{"formula": "MgAg2TeSe4", "sg": "Imma, orthorhombic", "case": "+1% isotropic strain within the (010) plane", "xc": "r2SCAN", "largest Se–ligand distance in the first coordination shell [Å]": 2.935, "(010) out-of-plane strain [%]": -1.056}
{"formula": "Ba2SrZn3", "sg": "P4/mmm, tetragonal", "xc": "r2SCAN", "magnitude of CQ(Sr) [MHz]": 14.2, "Sr NQR frequency ν_NQR (highest line) [MHz]": 2.37}
{"formula": "Na2AgTlCl6", "sg": "R3", "xc": "r2SCAN", "mean atomic volume [Å³/atom]": 25.2}
{"formula": "sinoite (Si2N2O)", "case": "vacancy–carbon defect pair (v_O–C_N)", "xc": "HSE06", "(-/2-) thermodynamic transition level above the valence band edge [eV]": 6.42, "(-/2-) thermodynamic transition level below the conduction band edge [eV]": 0.19}
{"formula": "Fd-3m PrPt2(110) covered by Cmcm HfSi2(021)", "xc": "r2SCAN+rVV10", "work of separation (WoS) [J/m2]": 3.35, "minimum distance across the interface d_min [Å]": 2.32, "CPD [eV]": 1.34}
{"formula": "Pd14CuGe", "sg": "Amm2, orthorhombic", "xc": "r2SCAN", "magnitude of CQ(Ge) [MHz]": 18.4, "Ge NQR frequency ν_NQR (highest line) [MHz]": 3.07}
{"formula": "Ba11Sb4Te5", "sg": "Cc, monoclinic", "xc": "r2SCAN+rVV10", "formation enthalpy [eV per atom]": -1.69}
{"formula": "Ta2SiH", "sg": "I4/mcm", "xc": "r2SCAN", "n(Ta 5d) per atom summed over filled states": 4.2, "DOS-weighted average of E − EF over occupied Ta 5d states [eV]": -3.08, "n(Si 3p) per atom summed over filled states": 2.8, "DOS-weighted average of E − EF over occupied Si 3p states [eV]": -4.67, "n(H 1s) per atom summed over filled states": 1.1, "DOS-weighted average of E − EF over occupied H 1s states [eV]": -7.71}
{"formula": "Zn3GaB6PO12", "sg": "R3m", "xc": "r2SCAN", "EFG Vzz (P) [×10²¹ V/m²]": 5.00, "EFG asymmetry parameter η at the P site": 0.00}
{"formula": "Sr3CaSe8", "sg": "P2", "case": "+2.4% uniaxial strain along [001]", "xc": "HSE06", "remark": "without LO-TO splitting", "highest-frequency Γ mode without LO–TO splitting [cm⁻¹]": 263}
{"formula": "P6/mmm HfB2(10-11) covered by P42/mnm CrO2(110)", "xc": "r2SCAN+rVV10", "work of separation (WoS) [J/m2]": 3.05, "minimum distance across the interface d_min [Å]": 1.39, "CPD [eV]": 1.76}
{"formula": "β-Si3N4", "sg": "P63/m", "xc": "HSE06", "mean atomic volume [Å³/atom]": 10.4, "observed": "volume 10.40 Å³/atom (295 K, diffraction)"}
{"formula": "FeCo4Ni8 (100)", "sg": "C2/m, monoclinic", "case": "11.7 Å thin film", "xc": "BEEF-vdW", "mean density of states in a window of roughly ±0.2 eV centred on EF [states/eV per atom]": 1.190, "spin polarization around the Fermi energy [%]": -77.22, "largest local magnetic moment (spin contribution) [μB]": 2.721}
{"formula": "SrCa2Mg2", "sg": "P4/mbm", "xc": "r2SCAN", "magnitude of CQ(Ca) [MHz]": 1.22, "Ca NQR frequency ν_NQR (highest line) [MHz]": 0.248, "EFG Vzz (Mg) [×10²¹ V/m²]": 0.65, "EFG asymmetry parameter η at the Mg site": 0.92, "magnitude of CQ(Mg) [MHz]": 3.12, "Mg NQR frequency ν_NQR (highest line) [MHz]": 0.836}
{"formula": "Rb2TiO3", "sg": "Cmcm, orthorhombic", "xc": "r2SCAN", "hull distance [meV atom⁻¹]": 0.0, "cohesive energy Ec [eV per atom]": 5.07, "density [g/cc]": 4.23}
{"formula": "m-ZrO2", "case": "hydrogen–hafnium defect pair (H_i–Hf_Zr)", "xc": "HSE06", "(+/-) thermodynamic transition level above the valence band edge [eV]": 4.00, "(+/-) thermodynamic transition level below the conduction band edge [eV]": 1.21}
{"formula": "Si2S3O", "sg": "C2, monoclinic", "case": "+3% biaxial (010) strain at constant perpendicular cell length", "xc": "HSE12s", "calculated minimum direct band gap [eV]": 4.551, "E_strained − E_unstrained [meV atom⁻¹]": 10.73, "⟨σ∥⟩ (tension positive) [GPa]": 2.629}
{"formula": "MoCuAl2", "sg": "P4/mmm", "xc": "TM", "formation enthalpy [eV per atom]": -0.22}
{"formula": "K5ThF9", "sg": "Cmc21", "xc": "r2SCAN", "stiffness coefficient c44 [GPa]": 14.0, "stiffness coefficient c55 [GPa]": 14.8, "stiffness coefficient c66 [GPa]": 19.7}
{"formula": "NiGeF6", "sg": "P-31c, trigonal", "xc": "r2SCAN+U", "magnitude of CQ(Ge) [MHz]": 2.71, "Ge NQR frequency ν_NQR (highest line) [MHz]": 0.452, "EFG Vzz (F) [×10²¹ V/m²]": 16.3, "EFG asymmetry parameter η at the F site": 0.23}
{"formula": "LaCuAu4Ga2", "sg": "R-3m, rhombohedral", "xc": "r2SCAN", "La 5d projected DOS at the Fermi level (states/eV per La atom)": 0.54, "La 4f projected DOS at the Fermi level (states/eV per La atom)": 0.082, "Cu 3d projected DOS at the Fermi level (states/eV per Cu atom)": 0.097, "Au 5d projected DOS at the Fermi level (states/eV per Au atom)": 0.092, "Ga 4s projected DOS at the Fermi level (states/eV per Ga atom)": 0.091, "Ga 4p projected DOS at the Fermi level (states/eV per Ga atom)": 0.46}
{"formula": "CoMn5S8", "sg": "F-43m, cubic", "xc": "r2SCAN", "volume-normalized absorption cross section of a small nanosphere in water (400–700 nm) [μm²/μm³]": 14, "volume-normalized absorption cross section of a small nanosphere in water (700–1350 nm) [μm²/μm³]": 10}
{"formula": "NdB3O6", "sg": "C2/c", "xc": "r2SCAN", "modulus of rigidity [GPa]": 58.8, "E-modulus [GPa]": 154, "Poisson ratio (ν)": 0.31, "density [g/cc]": 4.46, "bulk modulus [GPa]": 127, "Ranganathan–Ostoja-Starzewski anisotropy index": 3.7}
{"formula": "KZnNpO5", "sg": "C2/c, monoclinic", "xc": "r2SCAN shifted to the HSE06 gap", "n(589 nm) at 7° from the a axis": 2.13, "refractive index along the b axis at 589 nm": 2.14, "refractive index approximately perpendicular to (001) at a wavelength of 589 nm": 2.16}